We ran r2SCAN+rVV10 on rhombohedral InZrTe$_2$ [R$\bar{3}$m] and found that its formation energy per atom is -0.7 eV per atom.

When trigonal InGa$_3$Se$_2$S$_2$ [P3m1] is calculated with rev-vdW-DF2, the crystallographic density D$_x$ is 4.59 g cm⁻³ and the energy above the convex hull of competing phases is 29 meV atom⁻¹.

We ran DFT (r2SCAN) on ScFeSb [F-43m] and found that its V/N is 20 A^3/atom.

We ran DFT (r2SCAN) on monoclinic Ba$_3$Fe$_2$O$_6$ [Cm] and found that its formation energy per atom is -2.4 eV per atom.

When cubic AlSb ((110)-plane biaxial strain: -1.5%) is calculated with mBJ, the calculated lowest direct band-gap energy E$_{dir}$ is 2.256 eV. As measured, unstrained AlSb (F-43m) has a smallest direct gap of 2.3 eV (300 K).

When orthorhombic GaAl$_3$N$_4$ [Pmn2$_1$] is calculated with DFT (r2SCAN), the crystallographic density D$_x$ is 4.03 g cm⁻³, the energy above the convex hull of competing phases is 2 meV atom⁻¹ and the E$_{coh}$ is 5.48 eV per atom.

When hexagonal ZnS (uniaxial [0001] strain of +1%, laterally clamped) is calculated with DFT (PBEsol), the lowest q = 0 optical phonon frequency ν$_{opt}$ (minus sign if imaginary) is 69.96 cm^-1.

We ran DFT (PBEsol) on cubic TiCu$_2$In [Fm$\bar{3}$m] (in the unit cell of TiCu$_2$Al) and found that its mean distance to the closest neighbouring atom is 2.581 angstrom and its mean distance d$_{avg}$ of the 8 nearest atoms from the In site is 2.581 angstrom.

When tetragonal Li$_3$BiO$_4$ [P4$_2$/mnm] is calculated with DFT (r2SCAN), the r2SCAN electronic dielectric constant is 4.42.

We ran DFT (r2SCAN) on orthorhombic Bi$_2$TiO$_5$ [Cmc2$_1$] (temperature: 300) and found that its phonon mean free path at 50% cumulative lattice thermal conductivity at 300 K (BTE, r2SCAN) is 5.3 nm.

We ran SevenNet-0 (machine-learned potential) on monoclinic HfMo$_2$Cr [P2/m] (strained +2.25% in shear between [010] and [100]) (remark: doubtful: it relaxed to a cell whose proportions differ from the given one's by over 8%) and found that its E(ε) − E(0) is 0.816 meV atom⁻¹ and its shearing stress is 0.710 GPa.

We ran PBEsol0 on wurtzite InAs and found that its calculated E$_g$ is 1.0 eV. When InAs (wurtzite, P63mc) is measured, the band gap is 0.44 eV (nanostructure, 300 K, polarized photocurrent spectroscopy).